At the r2SCAN+U level, Ga1 Np3 O12 Rb2 in C2/m shows an unsigned quadrupole coupling constant (QCC) of Ga of 7.23 MHz and a highest NQR transition frequency for Ga of 3.67 MHz.
According to r2SCAN+SOC, p-type carriers in B3 Ca5 F1 O9 in Cm has a Seebeck coefficient S at T = 300 K and doping concentration 1e+18 cm⁻³ of 707 μV/K, a Seebeck coefficient S at T = 300 K and doping concentration 1e+19 cm⁻³ of 509 μV/K, a Seebeck coefficient S at T = 300 K and doping concentration 1e+20 cm⁻³ of 313 μV/K and a Seebeck coefficient S at T = 300 K and doping concentration 1e+21 cm⁻³ of 126 μV/K.
According to r²SCAN, Hf2Ir3In2 in R-3m has a bare conduction-electron plasma energy E_p of 3.73 eV, a smallest eigenvalue of the unscreened plasma frequency tensor of 3.58 eV, a lowest volume plasmon energy E_p of 13.15 eV, a fraction of incident sunlight absorbed by an opaque specimen of 51 %, a T_vis of a 10 nm film of 28 % and a spectral width of the hyperbolic regime of 0.00 eV.
At the r2SCAN+rVV10 level, amorphous Sb25As14Se61 (remark: a learned potential made the glass) shows a density d of 4.95 g/cm³.
According to GGA-PBEsol, a V_Ga[0] center (site 2 of 2) in ordered In0.5Ga0.5As in I-42m (supercell size: 32 atoms, reference: pure elements) has a formation energy of 3.12 eV.
According to an estimate of Ce³⁺'s light (PBEsol ΔSCF and a learned potential's force constants), La1 Na1 O4 Si1 in Pnma has a predicted Stokes shift ΔS of the Ce³⁺ activator of 0.34 eV and a predicted full width at half maximum of each of the two Ce³⁺ emission sub-bands at 300 K of 247 meV.
Experimentally, Cd1 Sb1 (Pbca) has a band gap of 0.46 eV (298 K). According to LC-ωPBE, Cd1 Sb1 in Pbca (using the r2SCAN-rVV10 relaxed structure) has a computed band gap of 4.31 eV.
At the r2SCAN with HSE06 band edges level, a Mg_Al center in Rh2O3(II)-type Al2O3 (remark: further charges may be stable) shows a FWHM at 300 K of the luminescence from electron capture by a centre of charge 0 of 0.85 eV.
According to r²SCAN, Au1 Pd3 in Imm2 has an imaginary dielectric function ε_2 (interband only) at 0.5 eV of 84, an imaginary dielectric function ε_2 (interband only) at 0.75 eV of 50, an imaginary dielectric function ε_2 (interband only) at 1 eV of 36, an imaginary dielectric function ε_2 (interband only) at 1.25 eV of 28, an imaginary dielectric function ε_2 (interband only) at 1.5 eV of 24 and an imaginary dielectric function ε_2 (interband only) at 2 eV of 18.
At the SevenNet-0 (machine-learned potential) level, H6 Ir1 Pb1 Rb1 in F-43m shows an average volume per atom of 13.3 Å³/atom.
When unstrained Ag3PS4 (Pmn21) is measured, the volume is 21.32 Å³/atom (diffraction). According to PET-MAD-S 1.6 (machine-learned potential), Ag3PS4 in Pmn21 (+0.5% biaxial strain in the (100) plane) has an average volume per atom of 21.4 Å³/atom.
At the HSE level, Ti2Rh4Ni2B in I4/mmm (+1% uniaxial strain along [110]) shows a computed band gap of 0.00 eV.
At the r2SCAN+SOC level, electron transport in Ba5 Pt1 Se4 in I4/mmm shows a maximum PF/τ at 300 K of 7.5 ×10¹⁰ W/(m K² s), a maximum PF/τ at 600 K of 14 ×10¹⁰ W/(m K² s) and a maximum PF/τ at 900 K of 20 ×10¹⁰ W/(m K² s).
According to r2SCAN+rVV10, SrAg2PbBr6 in R-3 has an average Bader charge of Ag of 0.51 e, an average Bader charge of Sr of 1.59 e, an average Bader charge of Pb of 1.22 e and an average Bader charge of Br of -0.64 e.
According to r²SCAN, Na2TiV2S6 in C2/m has a spin polarization P of the electric current of 100 %.
According to r2SCAN+rVV10, hexagonal MgTe(10-10) with a hexagonal Ru(10-10) overlayer (remark: this method failed a lab check: work of separation) has a W_sep of 1.82 J/m^2.
According to r²SCAN, V4AuGeN2 in P-6m2 has a Curie temperature of 360 K, a mean-field critical temperature of 540 K, a Weiss temperature of -736 K and a width of the magnon spectrum of 427 meV.
At the r²SCAN level, the (10-10) surface of Ho2In in P63/mmc (ending in half a plane of Ho over HoIn) shows a direction-averaged surface stress (tensile positive) of 0.7 N/m.
According to r²SCAN, a (001)-oriented Be2 Cu1 Ga1 Se4 surface in I-42m (half a plane of Be termination above 2 Se) has a surface energy γ of 0.69 J/m^2.
At the r2SCAN shifted to the HSE06 gap level, ordered Na2AuAs0.5P0.5 in Amm2 shows an index of refraction along a at a wavelength of 589 nm of 1.49, an index of refraction along b at a wavelength of 589 nm of 2.91 and a refractive index at 589 nm for light polarized along c of 3.76.
According to r2SCAN+rVV10 shifted to the HSE06 gap, S2 W1 in P-6m2 has a computed optical absorption onset relative to E_g of 0.36 eV, a photon energy at which the direct absorption coefficient reaches 10 μm⁻¹ of 2.37 eV, an absorption coefficient at 589 nm from direct transitions of 0.00 per μm and an ideal PCE at 0.5 μm absorber thickness (direct transitions only) of 13.2 %.
According to r2SCAN+rVV10 shifted to the HSE06 gap, C18H16BrFO2 in P1 has a photon energy at which the direct absorption coefficient reaches 1 μm⁻¹ of 4.92 eV, a computed optical absorption onset relative to E_g of 0.06 eV, a photon energy at which the direct absorption coefficient reaches 10 μm⁻¹ of 4.97 eV, an absorption coefficient at 589 nm from direct transitions of 0.00 per μm and an ideal PCE at 0.5 μm absorber thickness (direct transitions only) of 0.0 %.
According to r²SCAN, N1 O3 P1 Si1 in P1 has a ρ_calc of 2.48 g/cm³, a ΔE vs. competing phases of 55 meV per atom and a cohesive energy of 5.64 eV per atom.
According to r²SCAN, Ba1 Br6 Cd1 Mg1 in P-31c has a r2SCAN gap without SOC of 4.20 eV.